DFT results

magnesium telluride (MgTe) (F-43m) by GGA-PBEsol => thermodynamic Grüneisen parameter γth at room temperature 0.346, heat capacity at constant pressure (300 K) 47.00 J/(mol K), entropy S at T = 298.15 K 77.68 J/(mol K) [observed: MgTe (hexagonal, P63mc): standard entropy 74.5 J/(mol K) (298 K)]
tetragonal perovskite PbTiO3 by GGA-PBEsol => thermodynamic Grüneisen parameter γth at room temperature 0.042, heat capacity at constant pressure (300 K) 101.70 J/(mol K), entropy S at T = 298.15 K 123.55 J/(mol K) [observed: heat capacity 106 J/(mol K) (single crystal, 298 K, DSC over 298-1273 K), standard entropy 26.75 cal/(mol K) (distorted CaTiO3 type, 298 K)]
Mg3HgTe4 (P-43m) by GGA-PBEsol => thermodynamic Grüneisen parameter γth at room temperature 0.333, heat capacity at constant pressure (300 K) 190.00 J/(mol K), entropy S at T = 298.15 K 340.32 J/(mol K)
Cd2TeSe (P-4m2) by GGA-PBEsol => thermodynamic Grüneisen parameter γth at room temperature 0.481, heat capacity at constant pressure (300 K) 97.08 J/(mol K), entropy S at T = 298.15 K 181.80 J/(mol K)